First-principles data

According to r²SCAN+rVV10, the NbN(100) [Fm3̄m]/Ag₃PO₄(100) [P4̄3n] interface (remark: this method failed a lab check: work of separation) has an interfacial work of separation of 2.06 J/m^2.
At the r²SCAN shifted to the HSE06 gap level, monoclinic PtCeSr₂O₆ (#14) shows a direct absorption onset at α = 1 μm⁻¹ of 3.53 eV, a calculated E_onset − E_g of 0.35 eV, a direct absorption onset at α = 10 μm⁻¹ of 3.62 eV, a direct optical absorption coefficient α at λ = 589 nm of 0.00 per μm and a theoretical maximum power conversion efficiency of a 0.5 μm thick solar cell from direct absorption of 1.4 %.
According to r²SCAN+rVV10, Sr2TeI2 (P-3m1) has an effective mass of electrons of 0.51 m0.
At the r²SCAN+SOC level, tetragonal Zn₃NbTi₂ (#123) shows a formation energy per atom of -0.19 eV/atom.
According to r²SCAN+rVV10, a random alloy of Sn₀.₂₄₂Zr₀.₇₅₈Se₂ (#164) has a formation energy per atom of -1.26 eV/atom.
According to r²SCANh, alpha-Mg3Bi2 (P-3m1) has a polycrystalline shear modulus G of 16.8 GPa, a polycrystalline elastic modulus E of 44.4 GPa, a Poisson's ratio of a randomly oriented polycrystal of 0.324, an elastic constant C11 of 72.3 GPa, an elastic constant C12 of 36.0 GPa and an elastic constant C13 of 20.4 GPa. Measurements on it find a shear modulus of 13.4 GPa (resonant ultrasound spectroscopy) and a Young's modulus of 36 GPa (by resonant ultrasound spectroscopy).
According to r²SCAN with spin–orbit coupling, tetragonal Mn₂SrBaO₅ (#123) has a magnetocrystalline anisotropy constant of 1.41 MJ/m³ and an E_MAE of 0.52 meV per magnetic atom.
According to HSE06, As-site O in tetragonal ZnAs₂ (#96) (Wyckoff site 8b, x = 0.0, y = 0.98, z = 0.87) has a (+1/0) defect level above the top of the valence band of 0.84 eV, a (+1/0) defect level below the bottom of the conduction band of 0.89 eV, a (0/−1) defect level above the top of the valence band of 0.95 eV and a (0/−1) defect level below the bottom of the conduction band of 0.78 eV.
According to r2SCAN, cubic Fe₄ThP₁₂ (#204) has an energy spacing of the two uppermost valence bands of 0.21 eV.
At the optB88-vdW level, In2Ga3P2As3 (Imm2) (-2% biaxial strain in the (001) plane) shows a total energy per atom referenced to zero strain of 6.001 meV/atom and a mean in-plane stress (negative in compression) of -1.968 GPa.
According to r2SCAN, the 119Sn Mössbauer spectrum of orthorhombic SnInLa₄N (#63) has a Sn IS vs. CaSnO₃ or SnO₂ of 1.84 mm/s, a Mössbauer quadrupole splitting of tin of 0.59 mm/s, an electric field gradient V_zz at Sn of -6.98 ×10²¹ V/m² and a Sn quadrupolar asymmetry parameter η_Q of 0.32.
At the r²SCAN with spin–orbit coupling level, holes in tetragonal Hg₂CuBSe₄ (#82) (remark: The undoped crystal's own electrons and holes change the coefficient by 10 μV/K or more up to 10¹⁹ per cm³ at 300 K, up to 10²⁰ at 600 K and up to 10²⁰ at 900 K, and the second set's often at heavier doping and lower temperature too. Those values, of which some even have their sign reversed, hang on the gap, and on giving electrons and holes the same relaxation time. r2SCAN usually makes a gap too narrow) shows a Seebeck coefficient (1e+18 cm⁻³ doping, 300 K) of -51 μV K⁻¹, a Seebeck coefficient (1e+19 cm⁻³ doping, 300 K) of 213 μV K⁻¹, a Seebeck coefficient (1e+20 cm⁻³ doping, 300 K) of 156 μV K⁻¹ and a Seebeck coefficient (1e+21 cm⁻³ doping, 300 K) of 74 μV K⁻¹.
At the r2SCAN level, Sc5Rh4Si6 (Immm) shows a reflectance at 450 nm of 47 %, a reflectance at 550 nm of 45 %, a reflectance at 633 nm of 42 % and a reflectance at 650 nm of 42 %.
According to r2SCAN, Pd2InSe3 (P-3m1) has an E_F-referenced center of mass of the occupied Se 4p partial DOS of -3.76 eV.
At the HSE06 level, monoclinic Fe₂Cu₂Te₃S (#5) (remark: not the ground state) shows a calculated energy gap of 0.00 eV.
At the r²SCAN+rVV10 level, hexagonal AuRb₃Po (#176) shows a bare conduction-electron plasma energy E_p of 2.31 eV, a minimum Drude plasma frequency over polarization directions of 0.75 eV, a first (lowest) plasmon energy of 1.92 eV, an energy width of the transparent range above the plasmon of 0.86 eV, a solar absorptance α_s (opaque) of 70 % and a daylight transmission at 10 nm thickness of 87 %.
According to SevenNet-l3i5 (machine-learned potential), the (112̄0) rhombohedral HgCs₄P₂ surface (#166) (9.2 Å thick) has a surface formation energy of 0.09 J/m^2.
At the r2SCAN level, rhombohedral Cu₆Si (#166) shows a lightness (L*) of 79, an a* of 2, a b* (CIELAB color) of 5 and a C* of 6.
According to r2SCAN, hexagonal IrTiP (#186) has a crystal density of 10.20 g/cc, an energy relative to competing phases of 210 meV/atom and a cohesive energy per atom of 5.98 eV/atom.
According to r²SCAN+rVV10, monoclinic SiS₂ (#14) has a crystal density of 2.09 g/cc, an energy relative to competing phases of -457 meV/atom and a cohesive energy per atom of 4.41 eV/atom. Measurements on SiS2 (Ibam) find a density of 2020 kg/m³, or 2.02 g/cm³ (298 K) and a cohesive energy of 4.21 eV per atom (heats of formation).
At the HSE06 level, Ga-site Mg in GaP shows a M_tot (q = -1) of 0 μB.
At the r2SCAN level, tetragonal Al₅Pd₄Ti (#123) shows an average on-site force constant of Ti of 139 N/m, an average on-site force constant of Pd of 91 N/m and an average on-site force constant of Al of 113 N/m.
At the HSEsol level, orthorhombic GaAlAg₄ (#26) shows an electronic density of states near the Fermi level (within about 0.4 eV) of 0.196 states/eV per atom.
According to r²SCAN+rVV10 shifted to the HSE06 gap, leiteite (ZnAs₂O₄) has a direct absorption onset at α = 1 μm⁻¹ of 5.02 eV, a calculated E_onset − E_g of 0.17 eV, a direct absorption onset at α = 10 μm⁻¹ of 5.26 eV, a direct optical absorption coefficient α at λ = 589 nm of 0.00 per μm and a theoretical maximum power conversion efficiency of a 0.5 μm thick solar cell from direct absorption of 0.0 %.
At the r2SCAN level, tetragonal Co₃FeZr₄ (#139) shows a resistivity–mean free path product along the worst axis of 13.3 ×10⁻¹⁶ Ω m² and a transport spin polarisation of 47 %.
At the HSE06 level, tetragonal AmAsO₄ (#88) shows a calculated energy gap of 3.56 eV.
At the PET-MAD-S 1.6+D3(BJ) (machine-learned potential) level, rhombohedral AuK₂Cs₃Sb₂ (#166) shows an atomic volume of 39.7 A^3/atom.
At the rVV10 level, monoclinic C₃BrN (#11) (remark: doubtful: it relaxed to a cell whose proportions differ from the given one's by over 8%) shows a bulk modulus K of 16 GPa.
At the SCAN level, rhombohedral TiMnCl₆ (#148) shows a calculated energy gap of 1.53 eV.
According to r2SCAN, rhombohedral GaNi₃Mg₂ (#166) (remark: metallic, and in good metals electrons carry most of the heat) has a carrier thermal conductivity at 300 K according to the Wiedemann–Franz law of 65 W/(m·K), a ratio of bulk modulus to shear modulus of 1.79, a P-wave velocity V_P of 6.04 km/s, a transverse sound velocity of 3.42 km/s, an average sound velocity of 3.80 km/s, a θ_Debye of 475 K and a minimum phonon thermal conductivity of 1.3 W/(m·K).
At the PBE0 level, the N-F pair (N_O–F_O) in hafnon (HfSiO₄) (remark: F_O–N_O(+5) may not be converged; the host may rearrange around F_O–N_O(+5)) shows a complex binding energy for (F_O-N_O)••••• formed from F_O• + N_O•••• (isolated defects minus complex) of -1.44 eV.
According to r2SCAN, tetragonal ZnAgCaSi₂ (#119) ((001) biaxial strain, ε = -1.5%) has an electronic density of states near the Fermi level (within about 0.2 eV) of 0.175 states/eV per atom, a total energy per atom referenced to zero strain of 4.123 meV/atom and a mean in-plane stress (negative in compression) of -2.393 GPa.